First-principles data

La<sub>2</sub>MgSiO<sub>6</sub> (#148), calculated at 600 K / DFT (r2SCAN) / median free path (heat carriers) 1.6 nm / median speed (heat carriers) 2.9 km/s / median lifetime (heat carriers) 0.73 ps
amorphous Ge23In7S40Se30 / r²SCAN with HSE06's shift (remark: a learned potential made the glass) / refractive index at 1550 nm 2.286
YbPdP (#109) / DFT (r2SCAN) / nearest neighbours (Pd–P) 2.35 Å / nearest neighbours (Yb–P) 3.04 Å
C14H16N2O6S2 (P21/c) / r²SCAN+rVV10 / calculated band gap 2.08 eV
HfAl<sub>4</sub>C<sub>4</sub> (#164) / DFT (r2SCAN) / volume 11.7 Å³/atom
L21 Co<sub>2</sub>MnSn / DFT-PBEsol / electron phonon coupling lambda (carriers by spin, minority) 0.016 / transport electron phonon coupling (carriers by spin, minority) 0.016
KCr2F12 (P-1) / r²SCAN+U+rVV10 / density 3.25 g/cm³
MnIr<sub>2</sub>Zn (#225) / DFT (r2SCAN) / sizes of spin moments (with spin-orbit coupling, Mn) 3.47 μB
MoMnAs (#215), uniaxially strained by +0.75% along [110] / DFT-PBEsol / volume 15.1 Å³/atom
Cs<sub>4</sub>CdGe<sub>2</sub>O<sub>7</sub> (#2) / DFT (r2SCAN) / field gradient Vzz (Cd) 31.5 ×10²¹ V/m² / field gradient's asymmetry (Cd) 0.31 / field gradient Vzz (Ge) -9.52 ×10²¹ V/m² / field gradient's asymmetry (Ge) 0.72 / quadrupole coupling size (Ge) 45.1 MHz / highest NQR line (Ge) 7.19 MHz
Sn<sub>0.03125</sub>Ge<sub>0.96875</sub>/Ge<sub>0.5</sub>Si<sub>0.5</sub> heterostructure, (001) orientation, at the in-plane lattice constant of Ge / HSE06 + SOC / electron barrier from the first layer into the second -0.304 eV / hole barrier from the first layer into the second 0.358 eV / calculated first layer's gap 0.614 eV / calculated second layer's gap 0.668 eV
Rb3Cd2MnCl9 (P-3m1) / hybrid DFT (HSE06) / calculated band gap 3.13 eV
Hf<sub>3</sub>Au<sub>5</sub> (#123) / DFT (r2SCAN) / lattice constant a 3.523 Å / lattice constant c 12.01 Å / density 16.94 g/cm³ / mean distance to the nearest neighbour 2.891 Å / shortest distance between two atoms 2.876 Å
AgIn<sub>3</sub>Te<sub>4</sub> (#115) / r²SCAN+rVV10 / electron density of states mass 0.34 m_e / effective density of conduction states at 300 K 5.1e+18 per cm³ / distance to the next conduction band 1.22 eV / hole mass 0.46 m_e / hole density of states mass 1.3 m_e / effective density of valence states at 300 K 3.9e+19 per cm³
Gd3As2Te (P-3m1) / DFT (r2SCAN) / volume 27.0 Å³/atom
BaLa<sub>2</sub>F<sub>8</sub> (#12) / hybrid DFT (HSE06) / calculated least direct gap 8.35 eV / calculated band gap with spin-orbit coupling 8.33 eV
Mo<sub>2</sub>Ru<sub>4</sub>RhAl (#166) / DFT (r2SCAN) / density of states within about 0.2 eV of the Fermi level 0.500 states/eV per atom
a-Se<sub>0.69</sub>As<sub>0.24</sub>Sb<sub>0.07</sub> / r²SCAN+rVV10 (remark: a learned potential made the glass) / density 4.53 g/cm³
KTaO<sub>3</sub>/CaSnO<sub>3</sub> heterostructure, (001) orientation, at the in-plane lattice constant of KNbO<sub>3</sub> / a dielectric-dependent hybrid + SOC (remark: this method failed a lab check: barrier for electrons) / electron barrier from the first layer into the second 0.418 eV
Li2Sc2USe6 (C2/m) / DFT (r2SCAN) / electron density of states mass 6.8 m_e / effective density of conduction states at 300 K 4.5e+20 per cm³ / distance to the next conduction band of its spin 0.16 eV / hole mass 18 m_e / hole density of states mass 14 m_e / effective density of valence states at 300 K 1.3e+21 per cm³
CuAu<sub>3</sub> (#123) / DFT (r2SCAN) / elastic constant (C11) 190 GPa / elastic constant (C12) 135 GPa / elastic constant (C13) 147 GPa / elastic constant (C33) 160 GPa / elastic constant (C44) 34.7 GPa / elastic constant (C66) 24.4 GPa
MgS (R3m) / DFT (r2SCAN) (remark: without LO-TO splitting) / highest zone-center phonon frequency 400 cm-1; vs observed: MgS (Fm-3m): highest zone-centre phonon = 240 cm⁻¹ (infrared spectroscopy)
DyCo12B6 (R-3m) / DFT (r2SCAN) / resistivity times mean free path along worst axis 17.3 ×10⁻¹⁶ Ω m² / spin polarisation of current 54 %
CaPd (#62) / DFT (r2SCAN) / plasma frequency 2.33 eV / rms Fermi velocity 3.64 ×10⁵ m/s / resistivity times mean free path 38.3 ×10⁻¹⁶ Ω m² / lowest plasma frequency 2.20 eV / highest plasma frequency 2.49 eV / resistivity times mean free path along best axis 35.0 ×10⁻¹⁶ Ω m²